DFT results

| Formula | Symmetry | System | Method | Remark | Result | measured |
|---|---|---|---|---|---|---|
| PtC10N2H8Br2Cl2 | P-1 | - | r2SCAN+rVV10 | - | per-atom electron population of the occupied N(2p) states 3.4; N 2p-band center vs. VBM (occupied states) -6.22 eV; per-atom electron population of the occupied H(1s) states 0.6; H 1s-band center vs. VBM (occupied states) -6.67 eV; per-atom electron population of the occupied Pt(5d) states 8.5; Pt 5d-band center vs. VBM (occupied states) -1.81 eV | - |
| monoclinic Hg3STe2 | C2 | C2 order with 38% unlike pairs | PBEsol | - | average volume per atom 28.1 A^3/atom | - |
| orthorhombic Sr2GeO4 | Pna21 | interstitial Sr (Sr(i)) | r2SCAN with HSE06 band edges | further charges may be stable | number of unpaired electrons in the +2 charge state 0.00; number of unpaired electrons in the +1 charge state 1 | - |
| Bi12In19IrO48 | R-3 | gap: own, wavelength: 589, thickness: 500 | r2SCAN with independent particles and r2SCANh's gap, at 589 nm | - | real part of the refractive index at 589 nm (provided the direct gap exceeds the photon energy) 2.31; birefringence at 589 nm (if below the direct band gap) 0.002 | - |
| monoclinic InSbTe3 | P21/m | - | r2SCAN+rVV10 | - | first moment of the normalized indium partial phonon density of states 91 cm⁻¹; first moment of the normalized antimony partial phonon density of states 96 cm⁻¹; first moment of the normalized tellurium partial phonon density of states 91 cm⁻¹ | - |
| CrP2Se6 | R3 | - | r2SCAN+rVV10 | - | formation enthalpy -0.28 eV atom⁻¹ | - |
| 4H-SiC–amorphous B0.8Ba0.2O1.02N0.25 interface | - | - | dielectric-dependent PBE0 | a learned potential made the glass | calculated insulator bandgap Eg 7.32 eV | - |
| beta-NaFeO2-type LiInS2 | - | - | r2SCAN+D3(BJ)-ATM | - | average volume per atom 22.5 A^3/atom | volume = 22.43 Å³/atom (diffraction) |